DFT results

crystal & space group & system & method & remark & result & lab value \\
\hline
CaAu4Bi & #216 & - & DFT-r2SCAN & - & bulk elastic modulus 101 GPa & - \\
SrCdO2 & R-3m & - & HISS & - & computed bandgap energy Eg from HISS 3.96 eV; computed Eg^dir − Eg (HISS) 0.56 eV & - \\
calcite CaCO3 & R-3c & - & PBE+D3, Reuss's bound, as under hydrostatic pressure & - & bulk elastic modulus 75 GPa & bulk modulus 76.8 GPa (calcite, isotropic polycrystal average) \\
KCu2TeCl8 & P-1 & - & r2SCAN+rVV10 shifted to the HSE06 gap & - & 589 nm refractive index along an indicatrix axis inclined at 17° to b 1.90; refractive index at 589 nm at 34° to the c axis 2.03; n(589 nm) at 10° from the a axis 2.18 & - \\
Ca3IrO6 & R-3 & at 300 K & DFT-r2SCAN & - & cutoff frequency for 50% of the phonon heat transport in 100 nm grains 71 cm-1; cutoff frequency for 90% of the phonon heat transport in 100 nm grains 192 cm-1 & - \\
Rb7Au5O2 & #71 & (101)-oriented surface, a half layer of Rb termination above Au & DFT-r2SCAN & - & shift of the outer Rb atoms toward the vacuum, relative to the slab midplane -0.30 Å & - \\
Ba3TaAs3O & Pnma & - & mBJ & - & computed TB-mBJ direct–fundamental bandgap difference ΔEg 0.03 eV & - \\
YCuSi2 & #63 & (131)-oriented surface & r2SCAN+rVV10 & - & surface energy per unit area 1.34 J/m2 & - \\
Sc5P3 & #193 & - & DFT-r2SCAN & - & number of 3d electrons per scandium atom in filled states 2.0; occupied Sc 3d band center relative to the Fermi level -2.08 eV; number of 3p electrons per phosphorus atom in filled states 4.0; occupied P 3p band center relative to the Fermi level -3.84 eV & - \\
ordered ZrCuSi0.5Ge0.5P & #115 & m/n superlattice, m = 1, n = 1 & DFT-PBEsol & - & N(E) within ~0.4 eV of EF 0.187 states/eV per atom & - \\
BaBiAsO6 & #149 & at 300 kelvin & DFT-r2SCAN & - & grain-interior phonon thermal conductivity parallel to a at 100 nm grain size 4.0 W/m-K; intragrain lattice thermal conductivity along b for a grain size of 100 nm 4.0 W/m-K; intragrain lattice thermal conductivity along c for a grain size of 100 nm 2.3 W/m-K & - \\
Cu2O & Pn-3m & Na on Cu's site next to a vacancy of Cu & DFT-HSE06 & shallow levels aren't counted & only stable charge state -1 e & - \\
ZnTe & F-43m & - & r2SCAN+SOC & - & ni(900 K) 8.6e+14 per cm³ & - \\
K2B12H12 & Fm-3 & - & DFT-r2SCAN & - & average volume per atom 11.3 Å^3/atom & volume 11.55 Å³/atom (diffraction) \\
Sr3YbRhO6 & #167 & - & DFT-r2SCAN & - & me* (DOS) 27 m_e; effective density of states in the conduction band at 300 K 3.4e+21 per cm³; energy offset of the next same-spin conduction band 2.07 eV; mh 6.4 m_e; m*_DOS,h 13 m_e; NV (300 K) 1.2e+21 per cm³ & - \\
8H-ZnS & #186 & -3.6% biaxial strain in (10-10), no Poisson relaxation & MACE-MPA-0 (machine-learned potential) & - & softest optical mode frequency at q = 0 (negative if unstable) 29.96 cm-1 & - \\
ordered CaTe0.2Se0.8 & #87 & - & r2SCAN and r2SCAN+rVV10 & - & highest polar LO phonon frequency 270 cm-1 & - \\
TlLa5Te4 & #87 & - & r2SCAN+rVV10 & - & ωp 2.88 eV; rms Fermi velocity ⟨v_F²⟩^(1/2) 4.91 ×10⁵ m/s; bulk resistivity × electron mean free path 30.0 ×10⁻¹⁶ Ω m²; minimum unscreened plasma frequency 2.70 eV; ωp,max 3.22 eV; ρ0λ along the best axis 24.5 ×10⁻¹⁶ Ω m² & - \\
MgGa2SiN4 & #121 & - & DFT-r2SCAN & doubtful: two programs disagree under PBEsol & c-axis lattice thermal conductivity at 300 K 79.68 W/m-K & - \\
ordered GeS0.5Te0.5 & #38 & - & rev-vdW-DF2 & - & average volume per atom 24.2 Å^3/atom & - \\
Li7AmO6 & #146 & - & DFT-r2SCAN & - & number of 6d electrons per americium atom in filled states 1.6; centroid of the occupied Am 6d PDOS (E_VBM = 0) -3.30 eV; number of 5f electrons per americium atom in filled states 5.8; centroid of the occupied Am 5f PDOS (E_VBM = 0) -1.19 eV; number of 2p electrons per oxygen atom in filled states 5.1; centroid of the occupied O 2p PDOS (E_VBM = 0) -2.26 eV & - \\
Ce2PdRh5B2 & I4/mmm & - & MACE-MPA-0 (machine-learned potential) & - & average volume per atom 15.2 Å^3/atom & - \\
CaMg2Pd2Ge2 & #166 & - & DFT-r2SCAN & - & real dielectric function ε1(633 nm) -3.8; ε″(633 nm) 6.9 & - \\
RbAsSe3 & #4 & - & r2SCAN+rVV10 shifted to the HSE06 gap & - & nb(589 nm) 2.80; refractive index at 589 nm at 21° to the c axis 2.93; n(589 nm) at 31° from the a axis 3.60 & - \\
ZnO & P63mc & F migration by the vacancy mechanism, wurtzite, on O's site, paired with a vacancy of O, charge +3 & DFT-r2SCAN & The guest and the vacancy have formal charges of one sign, so they may repel, and be kept together only by the definition; The lowest form's or the saddle's largest moves, in the smaller cell and then in HSE06, add up to over 0.8 Å, so HSE06's value is less sure & migration energy for two-dimensional diffusion in the (0 0 1) plane 1.28 eV; energy of the highest saddle point for an impurity jump 0.94 eV; upper bound for the barrier height of long-range 3-D migration 1.49 eV & - \\
SnS2 & #166 & isolated sheet, layer number N = 1 & rVV10 & - & surface electron affinity (EA) 5.49 eV & SnS2 (P-3m1): surface electron affinity 4.16 eV (single crystal, 300 K, slight surface contamination, possible band bending, XPS and IPES) \\
Ta3Ge & #82 & (101)-oriented surface, Ge termination above Ge, Ta and Ta & DFT-r2SCAN & - & electron work function 4.59 eV & - \\
antifluorite K2Te & - & - & r2SCAN+rVV10 & - & average on-site IFC (K) 26 N/m; average on-site IFC (Te) 43 N/m & - \\
Sc(TeO3)F & #52 & - & DFT-r2SCAN & - & E above hull 0.0 meV per atom; atomisation energy per atom 5.21 eV/atom; ρ 4.48 g/cm^3; formation enthalpy with spin-orbit coupling -2.586 eV/atom & - \\
Ba2GaSbO6 & #225 & - & DFT-r2SCAN & - & average volume per atom 13.1 Å^3/atom & - \\
NbSbO5 & #85 & - & DFT-PBEsol & - & softest optical mode frequency at q = 0 (negative if unstable) 69.03 cm-1; relative permittivity εr (electronic contribution, averaged over directions) 4.950; n∞ (orientational average) 2.225 & - \\
Ba3GeCl2 & #71 & - & r2SCAN+rVV10 & - & number of 3p electrons per chlorine atom in filled states 5.8; occupied Cl 3p band center relative to the Fermi level -6.01 eV & - \\